First-principles data

NiTi<sub>7</sub>N<sub>8</sub> (Fm-3m, no. 225); r²SCAN; shear modulus 183 GPa; modulus of elasticity 453 GPa
Na2Cd3F8 (R-3m); r²SCAN; shear modulus 13 GPa; modulus of elasticity 34 GPa
Tl3GeO6 (Cmc21); r²SCAN; shear modulus 29 GPa; modulus of elasticity 81 GPa
YZr3Rh4 (R-3m); r²SCAN; shear modulus 42.8 GPa; modulus of elasticity 115 GPa; Poisson's ratio 0.34; crystallographic density D<sub>x</sub> 8.52 g/cm3; hydrostatic bulk modulus 109 GPa; universal anisotropy index A^U 0.73
Pa<sub>3</sub>P<sub>4</sub> (I-43d, no. 220); r²SCAN; shear modulus 65.7 GPa; modulus of elasticity 169 GPa; Poisson's ratio 0.29; crystallographic density D<sub>x</sub> 9.52 g/cm3; hydrostatic bulk modulus 134 GPa; universal anisotropy index A^U 0.00
ordered Mg<sub>0.5</sub>Hg<sub>0.5</sub>Se (Pmn2<sub>1</sub>, no. 31); r2SCAN+rVV10; shear modulus 14.6 GPa; modulus of elasticity 40.0 GPa; Poisson's ratio 0.37; crystallographic density D<sub>x</sub> 5.79 g/cm3; hydrostatic bulk modulus 51.1 GPa; universal anisotropy index A^U 1.4
Sc4C2SbSe (P-6m2); r²SCAN; shear modulus 74.5 GPa; modulus of elasticity 184 GPa; Poisson's ratio 0.23; crystallographic density D<sub>x</sub> 4.88 g/cm3; hydrostatic bulk modulus 114 GPa; universal anisotropy index A^U 0.01
BiCuTe<sub>2</sub> (P3m1, no. 156); r2SCAN+rVV10; shear modulus 22 GPa; modulus of elasticity 59 GPa
V<sub>2</sub>MnAl (Immm, no. 71); r²SCAN; shear modulus 81.9 GPa; modulus of elasticity 192 GPa; Poisson's ratio 0.17; crystallographic density D<sub>x</sub> 5.59 g/cm3; hydrostatic bulk modulus 98.1 GPa; universal anisotropy index A^U 0.58
Zr5SnSi2 (I4/mcm); r²SCAN; shear modulus 70.9 GPa; modulus of elasticity 178 GPa; Poisson's ratio 0.26; crystallographic density D<sub>x</sub> 6.44 g/cm3; hydrostatic bulk modulus 121 GPa; universal anisotropy index A^U 0.25
BiMnWO<sub>6</sub> (Cc, no. 9); r2SCAN+U; shear modulus 51.6 GPa; modulus of elasticity 128 GPa; Poisson's ratio 0.24; crystallographic density D<sub>x</sub> 7.68 g/cm3; hydrostatic bulk modulus 70.2 GPa; universal anisotropy index A^U 1.2
Y<sub>2</sub>Te<sub>5</sub>O<sub>13</sub> (P-1, no. 2); r2SCAN+rVV10; shear modulus 32.4 GPa; modulus of elasticity 78.9 GPa; Poisson's ratio 0.22; crystallographic density D<sub>x</sub> 5.64 g/cm3; hydrostatic bulk modulus 45.2 GPa; universal anisotropy index A^U 0.89
Ag2ZnSiTeS3 (Cm); r²SCAN; shear modulus 19 GPa; modulus of elasticity 53 GPa
Ca<sub>5</sub>Al<sub>2</sub>Si<sub>2</sub>N<sub>8</sub> (Pbcn, no. 60); r²SCAN; shear modulus 82.3 GPa; modulus of elasticity 206 GPa; Poisson's ratio 0.25; crystallographic density D<sub>x</sub> 3.21 g/cm3; hydrostatic bulk modulus 137 GPa; universal anisotropy index A^U 0.14
YRhGe<sub>2</sub> (Immm, no. 71); r²SCAN; shear modulus 54.6 GPa; modulus of elasticity 142 GPa; Poisson's ratio 0.31; crystallographic density D<sub>x</sub> 7.44 g/cm3; hydrostatic bulk modulus 122 GPa; universal anisotropy index A^U 0.46
CdZnO2 (P-4m2); r²SCAN; shear modulus 25.1 GPa; modulus of elasticity 70.7 GPa; Poisson's ratio 0.41; crystallographic density D<sub>x</sub> 6.28 g/cm3; hydrostatic bulk modulus 126 GPa; universal anisotropy index A^U 1.9
TaNb<sub>6</sub>Mo<sub>5</sub> (Cmmm, no. 65); r²SCAN; shear modulus 65.7 GPa; modulus of elasticity 179 GPa; Poisson's ratio 0.36; crystallographic density D<sub>x</sub> 9.98 g/cm3; hydrostatic bulk modulus 218 GPa; universal anisotropy index A^U 0.83
Fe<sub>3</sub>Ni<sub>2</sub> (I4/mmm, no. 139); r²SCAN; shear modulus 52 GPa; modulus of elasticity 142 GPa [expt.: Fe0.60Ni0.40 (alloy, Fm-3m): shear modulus = 72 GPa (paramagnetic-state modulus)]
α-GeSe (Pnma, no. 62); r2SCAN+rVV10; shear modulus 20.3 GPa; modulus of elasticity 49.4 GPa; Poisson's ratio 0.22; crystallographic density D<sub>x</sub> 5.32 g/cm3; hydrostatic bulk modulus 25.7 GPa; universal anisotropy index A^U 1.7 [expt.: density = 5.6 g/cm³ (orthorhombic, 298 K), bulk modulus = 37.9 GPa]
BaNd<sub>2</sub>Ti<sub>3</sub>O<sub>10</sub> (Cmcm, no. 63); r²SCAN; shear modulus 70.4 GPa; modulus of elasticity 182 GPa; Poisson's ratio 0.29; crystallographic density D<sub>x</sub> 5.78 g/cm3; hydrostatic bulk modulus 138 GPa; universal anisotropy index A^U 0.73
schafarzikite-type ZnSb<sub>2</sub>O<sub>4</sub>; r²SCAN; shear modulus 18.3 GPa; modulus of elasticity 49.2 GPa; Poisson's ratio 0.35; crystallographic density D<sub>x</sub> 5.68 g/cm3; hydrostatic bulk modulus 52.1 GPa; universal anisotropy index A^U 3.4
Cu<sub>3</sub>Ag (P-1, no. 2); r²SCAN; shear modulus 36.3 GPa; modulus of elasticity 100 GPa; Poisson's ratio 0.38; crystallographic density D<sub>x</sub> 9.56 g/cm3; hydrostatic bulk modulus 141 GPa; universal anisotropy index A^U 3.3
Nb<sub>2</sub>PdIn (Pmma, no. 51); r²SCAN; shear modulus 50.2 GPa; modulus of elasticity 136 GPa; Poisson's ratio 0.35; crystallographic density D<sub>x</sub> 9.51 g/cm3; hydrostatic bulk modulus 153 GPa; universal anisotropy index A^U 0.38
Nb<sub>5</sub>As<sub>3</sub> (Pnma, no. 62); r²SCAN; shear modulus 90.6 GPa; modulus of elasticity 234 GPa; Poisson's ratio 0.29; crystallographic density D<sub>x</sub> 8.38 g/cm3; hydrostatic bulk modulus 187 GPa; universal anisotropy index A^U 0.16 [expt.: density = 8.46 g/cm³ (Hf5As3 type, X-ray density, X-ray diffraction)]